Simulation summary

Crystal  Symmetry  Case  Functional  Remark  Result  lab value
Al<sub>8</sub>Au<sub>4</sub>CaSi  No. 139  -  r2SCAN meta-GGA  -  principal component of the electric field gradient at the calcium site 2.05 ×10²¹ V/m²; EFG asymmetry parameter η at the Ca site 0.00; magnitude of C<sub>Q</sub>(Ca) 2.02 MHz; highest pure quadrupole resonance frequency of calcium 0.433 MHz; principal component of the electric field gradient at the silicon site -1.07 ×10²¹ V/m²; EFG asymmetry parameter η at the Si site 0.00  -
La2Rh5Cu2In  P4/mbm  -  r2SCAN meta-GGA  -  maximum ρλ over the transport axes 24.8 ×10⁻¹⁶ Ω m²  -
K<sub>2</sub>GeAs<sub>2</sub>  No. 72  C-on-As substitution  r2SCAN+rVV10 with HSE06 band edges  -  (0/-) acceptor level above the valence band 0.87 eV; (0/-) acceptor level below the conduction band 0.71 eV  -
RuAl  Cmme  -  BEEF-vdW  -  average volume per atom 14.1 Å³ per atom  RuAl (Pm-3m): volume = 13.39 Å³/atom (diffraction)
FeMoP  No. 62  -  r2SCAN meta-GGA  -  elastic tensor component C<sub>11</sub> 453 GPa; elastic tensor component C<sub>12</sub> 216 GPa; elastic tensor component C<sub>13</sub> 173 GPa; elastic tensor component C<sub>22</sub> 440 GPa; elastic tensor component C<sub>23</sub> 187 GPa; elastic tensor component C<sub>33</sub> 514 GPa  -
austenitic GaMnNi<sub>2</sub>  -  -  r2SCAN meta-GGA  -  E<sub>form</sub> -0.38 eV atom⁻¹  formation enthalpy = -119 kJ/mol (by high-temperature direct reaction calorimetry)
AuHf<sub>4</sub>PN<sub>2</sub>  No. 187  -  r2SCAN meta-GGA  -  unscreened intraband plasma energy 3.42 eV; minimum Drude plasma frequency over polarization directions 2.08 eV; energy of the lowest-lying plasmon 15.69 eV; plasmonic FOM (−Re ε/Im ε) at 633 nm 0.17; solar-weighted absorptance of an optically thick sample 43 %; VLT (10 nm film) 27 %  -
tetragonal SrWO<sub>4</sub>(101)/hexagonal CaIn<sub>2</sub>P<sub>2</sub>(0001) interface  -  -  r2SCAN+rVV10 with HSE06 band edges  -  valence band offset ΔE<sub>v</sub> (positive if lower in the substrate) -3.97 eV; conduction band offset ΔE<sub>c</sub> (positive if lower in the substrate) 0.84 eV  -
Al<sub>11</sub>RhLa  No. 12  -  r2SCAN meta-GGA  -  CIE 1976 lightness 88; colour parameter a* 1; CIELAB b* (+ yellow, − blue) 3; C*<sub>ab</sub> 3  -
PtSi on top of Si(110), with segregated C  -  -  r2SCAN meta-GGA  -  interface energy 0.87 J m-2  -
BaZnSn  P63/mmc  -  r2SCAN meta-GGA  -  average net Bader charge per Ba atom 1.28 e; average net Bader charge per Zn atom -0.24 e; average net Bader charge per Sn atom -1.04 e  -
AuLuOS  No. 67  -  MACE-MPA-0+D3(BJ) (machine-learned potential)  without LO-TO splitting  highest Γ-point phonon frequency 481 cm-1  -
Sc6Bi5Te  C2/m  (010) surface, ending in Sc2Bi2 over Sc2BiTe  r2SCAN+rVV10  -  outward relaxation of surface Bi atoms relative to the slab center 0.25 Å; outward relaxation of surface Sc atoms relative to the slab center -0.30 Å  -
Gd2NCl3  Pbcn  -  r2SCAN meta-GGA  -  CBM effective mass 17.00 mₑ  -
PtNb  No. 123  -  GGA-PBEsol  -  lowest optical phonon frequency at Γ (imaginary shown as negative) 144.4 cm-1; basal-plane ρ<sub>e</sub>-ph at 300 K 9.379 uOhm cm; phonon-limited resistivity along the c axis at 300 K 9.589 uOhm cm; electron-phonon coupling strength λ 0.335; conduction-electron mean free path at 300 K 9.836 nm  -
WC on top of CdTe(001)  -  -  r2SCAN with HSE06 band edges  this method failed a lab check: a barrier's change between two contacts on one III–V crystal; this method failed a lab check: a barrier's change between two nitrides or other such compounds on Si or Ge  φ<sub>Bn</sub> 0.483 eV; φ<sub>Bp</sub> 0.760 eV  -